{"formula": "wurtzite SiC", "case": "biaxially strained by +4.5% in the (101̄0) plane", "xc": "PBEsol on HSE06 bands + SOC", "isotropic average of the electron mobility at room temperature [cm2/V·s]": 644.0, "μn (∥ strain plane, avg., 300 K) [cm2/V·s]": 814.8, "out-of-plane component of the electron mobility μn under in-plane strain (300 K) [cm2/V·s]": 302.4, "300 K hole mobility μp, avg. over crystal directions [cm2/V·s]": 438.0, "average μh in the strain plane at room temperature [cm2/V·s]": 219.5, "μp normal to the strained plane at room temperature [cm2/V·s]": 875.2, "experiment": "SiC (4H, P63mc): hole mobility = 0.012 m²/(V s) (300 K, undoped); unstrained SiC (4-layer polytype, P63mc): electron mobility = 900 cm²/(V s) (300 K, handbook's upper value for pure samples)"}